Q: What does r²SCAN+U give for DyCrTeO<sub>6</sub> (P-31c, No. 163)?
A: The Curie Weiss temperature without 4f moments is -31 K.

Task: estimate the r²SCAN+rVV10 result for Pm-3m PdCu3(100) on F-43m CuI(100), fit 2.
Answer: shortest distance across 2.43 Å and interface dipole -0.934 eV

Task: estimate the DFT (r2SCAN) result for CaBe2(PO4)2 (P21/c).
Answer: electron density of states mass 0.55 m_e, effective density of conduction states at 300 K 1e+19 per cm³, distance to the next conduction band 0.74 eV, hole mass 11 m_e, hole density of states mass 12 m_e and effective density of valence states at 300 K 1e+21 per cm³

Task: estimate the DFT (r2SCAN) result for YPd<sub>7</sub>Si<sub>2</sub> (I4/mmm, No. 139).
Answer: elastic constant (C11) 224 GPa, elastic constant (C12) 152 GPa, elastic constant (C13) 106 GPa, elastic constant (C33) 248 GPa, elastic constant (C44) 37.4 GPa and elastic constant (C66) 93.4 GPa

Q: What does DFT (r2SCAN) give for Gd-155 Moessbauer spectrometry of GdCu<sub>2</sub>Si<sub>2</sub> (I4/mmm, No. 139)?
A: The isomer shift against a source in SmPd3 (Gd) is 0.59 mm/s, the quadrupole coupling (Gd) is 1.31 mm/s, the field gradient Vzz (Gd) is 2.97 ×10²¹ V/m² and the field gradient's asymmetry (Gd) is 0.00.

Q: What does r²SCAN+rVV10 give for CsCd<sub>4</sub>P<sub>3</sub> (P4/mmm, No. 123)?
A: The bulk modulus is 36 GPa.

Task: estimate the r²SCAN with HSE06 band edges result for P on Si's site in SrSiO3 (Pm-3m).
Answer: zero phonon line (hole capture at charge -1) 3.61 eV, relaxation energy (hole capture at charge -1) 1.47 eV, mean phonon energy (hole capture at charge -1) 91 meV, lower bound on the Huang Rhys factor (hole capture at charge -1) 16.1, classical barrier to nonradiative capture (hole capture at charge -1) 0.77 eV and emission peak if radiative (hole capture at charge -1) 2.14 eV

Task: estimate the DFT (r2SCAN) result for Sr<sub>2</sub>AsN<sub>2</sub> (C2/m, No. 12).
Answer: bulk modulus 33 GPa

Task: estimate the DFT (r2SCAN) result for Ba<sub>2</sub>RhAg<sub>2</sub> (C2/m, No. 12).
Answer: elastic constant (C11) 40.8 GPa, elastic constant (C12) 23.3 GPa, elastic constant (C13) 25.4 GPa, elastic constant (C22) 53.5 GPa, elastic constant (C23) 25.7 GPa and elastic constant (C33) 53.6 GPa

Q: What does r²SCAN+rVV10 give for Rb<sub>4</sub>NpSe<sub>5</sub> (I4, No. 79)?
A: The plasma frequency is 0.83 eV, the rms Fermi velocity is 1.13 ×10⁵ m/s, the resistivity times mean free path is 112 ×10⁻¹⁶ Ω m², the lowest plasma frequency is 0.37 eV, the highest plasma frequency is 1.34 eV and the resistivity times mean free path along best axis is 56.0 ×10⁻¹⁶ Ω m².

Task: estimate the DFT (r2SCAN) result for Ti<sub>3</sub>B<sub>2</sub> (P4/mbm, No. 127).
Answer: highest phonon frequency 733 cm-1, mean phonon frequency 346 cm-1, Debye temperature of the mean phonon frequency 663 K, widest phonon gap 180 cm-1, zero point energy 64.3 meV/atom and isochoric specific heat at 298 K 0.593 J/(g K)

Task: estimate the DFT (r2SCAN) result for hexagonal FeInO<sub>3</sub>.
Answer: shear modulus 74 GPa and Young's modulus 196 GPa

Task: estimate the DFT (PBEsol) result for KAuI<sub>2</sub> (C2/m, No. 12).
Answer: mean electronic relative permittivity 2.816 and long-wavelength refractive index (mean over directions) 1.678

Task: estimate the r²SCAN+U+rVV10 result for TlMnCl<sub>3</sub> (Pnma, No. 62) (at 300 K).
Answer: frequency below which heat is carried in 100 nm grains (50%) 29 cm-1 and frequency below which heat is carried in 100 nm grains (90%) 159 cm-1

Task: estimate the DFT (r2SCAN) result for Cd(BH4)2 (P42nm).
Answer: mean electronic permittivity 2.97

Q: What does DFT (r2SCAN) give for MnGaSi (I4/mmm) (+2% biaxial strain in the (001) plane, other dimensions held)?
A: The mean distance to the nearest neighbour is 2.435 Å, the shortest distance from Si to its first shell of neighbours is 2.372 Å and the longest distance from Si to its first shell of neighbours is 3.000 Å.

Task: estimate the r²SCANh result for bertrandite (Be<sub>4</sub>Si<sub>2</sub>O<sub>7</sub>(OH)<sub>2</sub>).
Answer: formation energy -2.7 eV per atom

Q: What does DFT (r2SCAN) give for Er<sub>2</sub>Si<sub>2</sub>O<sub>7</sub> (P2<sub>1</sub>/c, No. 14) (at 300 K)?
A: The lattice thermal conductivity is 6.1 W/(m K), the isotopically pure lattice thermal conductivity is 6.1 W/(m K), the lattice thermal conductivity in 100 nm grains is 3.8 W/(m K), the lattice thermal diffusivity is 2.7 mm²/s, the isochoric heat capacity is 2.26 MJ/(m³ K) and the heat capacity weighted anharmonic linewidth percent of frequency is 1.7.
Experiment gives Er2Si2O7 (C2/m) a thermal conductivity of 4.6 W/(m K) (polycrystal, 295 K, steady-state thermoreflectance).

Q: What does DFT (r2SCAN) give for Sr<sub>3</sub>GaN<sub>3</sub> (P6<sub>3</sub>/m, No. 176) (remark: without LO-TO splitting)?
A: The highest zone-center phonon frequency is 593 cm⁻¹.

Task: estimate the r²SCAN+rVV10 result for CaCuP<sub>2</sub>O<sub>7</sub> (P2<sub>1</sub>/c, No. 14) (remark: in its own antiferromagnetic order).
Answer: net magnetic moment 0.0 μB per atom

Q: What does r²SCAN+U give for spinel MnGa<sub>2</sub>O<sub>4</sub>?
A: The mean spins with what they induce (Mn) is 5 μB.

Task: estimate the r²SCAN+rVV10 shifted to the HSE06 gap result for C<sub>8</sub>H<sub>20</sub>Br<sub>4</sub>N<sub>2</sub>Pb (P2<sub>1</sub>/c, No. 14).
Answer: onset of direct absorption at 1 per μm 3.24 eV, calculated onset above band gap 0.00 eV, onset of direct absorption at 10 per μm 3.99 eV, direct absorption at 589 nm 0.00 per μm and efficiency of an ideal solar cell 0.5 μm thick by direct absorption 2.6 %

Q: What does DFT (r2SCAN) give for Li on Al's site in amorphous Al2O3 (mean over sites, Fermi level at the valence band's top, against bcc Li and fcc Al) (remark: the same calculation in HSE06 failed its lab check; a learned potential made the glass)?
A: The formation energy (charge 0) is 6.51 eV, the formation energy (charge -1) is 7.15 eV and the formation energy (charge -2) is 8.00 eV.

Q: What does DFT (r2SCAN) give for LaAu<sub>2</sub> (P6/mmm, No. 191)?
A: The states at Fermi level with spin-orbit coupling is 0.67 per eV per atom.